Simulation summary

L12 CrPt3 in Pm-3m, -1.5% biaxial strain in the (001) plane
functional: DFT-HSE06
DOS within ~0.2 eV of E_F: 0.642 states/eV per atom
electron spin polarization in an energy window around E_F: 18.14 %
max. atomic spin moment m_s: 3.411 μ_B
energy relative to the unstrained structure: -6.480 meV atom⁻¹
mean in-plane stress σ_∥ (positive = tensile): -5.197 GPa
observed: unstrained CrPt3 (Pm-3m): ordered moment 2.22 μB (for Cr, 300 K, ordered alloy)

Fe3Ge in Fm-3m, +2% biaxial strain in the (110) plane, other dimensions held
functional: DFT-r2SCAN
DOS within ~0.2 eV of E_F: 0.731 states/eV per atom
average electron speed at the Fermi level: 3.850 10⁵ m/s
electron spin polarization in an energy window around E_F: -47.32 %
max. atomic spin moment m_s: 2.651 μ_B
observed: unstrained Fe3Ge (Pm-3m): ordered moment 2.2 μB (for Fe, by magnetisation measurements)

hexagonal CdZrAg in P63/mmc
functional: DFT (LDA)
DOS within ~0.2 eV of E_F: 0.451 states/eV per atom

RuB2 in Pmmn
functional: DFT-r2SCAN
DOS within ~0.2 eV of E_F: 0.192 states/eV per atom
Drude plasma energy ħω_p averaged over directions: 3.649 eV
orientationally averaged ρλ figure of merit: 19.64 10⁻¹⁶ Ω m²

trigonal Mn6CAs2 in P-31m, P = 10 GPa
functional: optB88-vdW
DOS within ~0.2 eV of E_F: 1.197 states/eV per atom
electron spin polarization in an energy window around E_F: 1.84 %
max. atomic spin moment m_s: 0.179 μ_B

ZrAgCu in I4mm
functional: DFT-r2SCAN
DOS within ~0.2 eV of E_F: 0.509 states/eV per atom
average electron speed at the Fermi level: 2.761 10⁵ m/s
Drude plasma energy ħω_p averaged over directions: 2.624 eV
intraband plasma energy for polarisation parallel to the basal plane: 2.962 eV
Drude plasma frequency for light polarized along c: 1.767 eV
orientationally averaged ρλ figure of merit: 23.90 10⁻¹⁶ Ω m²

trigonal B4N3As in P3m1, +1.2% (0001) biaxial strain
functional: DFT-r2SCAN
DOS within ~0.2 eV of E_F: 0.121 states/eV per atom
mean in-plane stress σ_∥ (positive = tensile): 3.257 GPa

monoclinic ordered InGaS0.5Te2.5 in Cm
functional: SG4
DOS within ~0.2 eV of E_F: 0.062 states/eV per atom

Fe7Pd in Im-3m
functional: PBEsol+SOC
DOS within ~0.2 eV of E_F: 0.698 states/eV per atom
max. atomic spin moment m_s: 2.692 μ_B
max. abs. orbital moment on a single atom: 0.056 μ_B

hexagonal Ti2ZrRuN4 in P-6m2
functional: LAK
DOS within ~0.2 eV of E_F: 0.767 states/eV per atom

tetragonal TaIrRhIn in I-4m2
functional: DFT (LDA)
DOS within ~0.2 eV of E_F: 0.403 states/eV per atom
average electron speed at the Fermi level: 3.124 10⁵ m/s

SrTiPd2Al in I-4m2, on the lattice of SrScPd2Al
functional: rVV10
DOS within ~0.2 eV of E_F: 1.314 states/eV per atom

cubic NiAlGe in F-43m, P = 12 GPa
functional: r2SCAN+SOC
DOS within ~0.2 eV of E_F: 0.310 states/eV per atom
average electron speed at the Fermi level: 9.473 10⁵ m/s

Zr2CoNiSi2 in C2/m, -1.5% uniaxial strain along [100]
functional: DFT-r2SCAN
DOS within ~0.2 eV of E_F: 0.517 states/eV per atom
energy relative to the unstrained structure: 3.034 meV atom⁻¹
σ_uniaxial (tensile > 0): -4.523 GPa

cubic NiZn7 in Fm-3m, -1.2% (111) biaxial strain
functional: DFT-PBEsol
DOS within ~0.2 eV of E_F: 0.260 states/eV per atom
energy relative to the unstrained structure: 3.025 meV atom⁻¹
mean in-plane stress σ_∥ (positive = tensile): -2.705 GPa

tetragonal Pt4Ag in I4/m
functional: DFT-PBEsol
DOS within ~0.2 eV of E_F: 1.330 states/eV per atom

trigonal B3GaSb4 in P3m1
functional: r2SCAN+D4
DOS within ~0.2 eV of E_F: 0.118 states/eV per atom

monoclinic ordered Ta0.5Nb0.5WC in Pm
functional: DFT-r2SCAN
DOS within ~0.2 eV of E_F: 0.380 states/eV per atom
Drude plasma energy ħω_p averaged over directions: 5.577 eV
orientationally averaged ρλ figure of merit: 10.79 10⁻¹⁶ Ω m²

hexagonal ZrNi2Sn in P63/mmc
functional: DFT-r2SCAN
DOS within ~0.2 eV of E_F: 0.655 states/eV per atom

hexagonal MoP in P-6m2, uniaxial strain ∥ [1-100]: +2.4%, transverse dimensions constant
functional: r2SCAN+SOC
DOS within ~0.2 eV of E_F: 0.407 states/eV per atom
average electron speed at the Fermi level: 5.959 10⁵ m/s
energy relative to the unstrained structure: 8.959 meV atom⁻¹
σ_uniaxial (tensile > 0): 8.202 GPa

Ba2CoAuN in P4/mmm, at 3 GPa
functional: SOGGA
DOS within ~0.2 eV of E_F: 0.427 states/eV per atom

monoclinic FeTi2Si2 in C2/m, (001) plane strained biaxially by -3%, remaining dimensions unchanged
functional: AM05
DOS within ~0.2 eV of E_F: 0.516 states/eV per atom

cubic LiAg2Si in Fm-3m
functional: DFT-r2SCAN
DOS within ~0.2 eV of E_F: 0.234 states/eV per atom
average electron speed at the Fermi level: 11.32 10⁵ m/s
Drude plasma energy ħω_p averaged over directions: 7.283 eV
orientationally averaged ρλ figure of merit: 10.76 10⁻¹⁶ Ω m²

Sr2FeCrSe6 in Fm-3m, at 4 GPa
functional: DFT-PBEsol
DOS within ~0.2 eV of E_F: 0.892 states/eV per atom
electron spin polarization in an energy window around E_F: 13.06 %
max. atomic spin moment m_s: 2.657 μ_B

In4GaAsSb4 in R3m, at 6 GPa
functional: BLYP
DOS within ~0.2 eV of E_F: 0.038 states/eV per atom

cubic MgHfPtZn in F-43m
functional: PBEsol+SOC
DOS within ~0.2 eV of E_F: 0.443 states/eV per atom
average electron speed at the Fermi level: 3.973 10⁵ m/s

Hf3TiN3 in R3m
functional: optB88-vdW
DOS within ~0.2 eV of E_F: 0.680 states/eV per atom

tetragonal ordered Hf0.5Zr0.5CoAuZn in P-4m2
functional: DFT (LDA)
DOS within ~0.2 eV of E_F: 0.761 states/eV per atom
electron spin polarization in an energy window around E_F: -11.00 %
max. atomic spin moment m_s: 0.432 μ_B

orthorhombic TaRhGe in Pnma, (010) slab, 3.8 Å thick film
functional: DFT-PBEsol
DOS within ~0.2 eV of E_F: 0.859 states/eV per atom

tetragonal RuCu3Al5 in I-4m2, uniaxial strain ε = -2.4% along [100]
functional: OFR2
DOS within ~0.2 eV of E_F: 0.467 states/eV per atom

SrPtGa6 in P4/mmm
functional: rSCAN
DOS within ~0.2 eV of E_F: 0.285 states/eV per atom

TaNb2W3Al2 in C2
functional: DFT-r2SCAN
DOS within ~0.2 eV of E_F: 0.951 states/eV per atom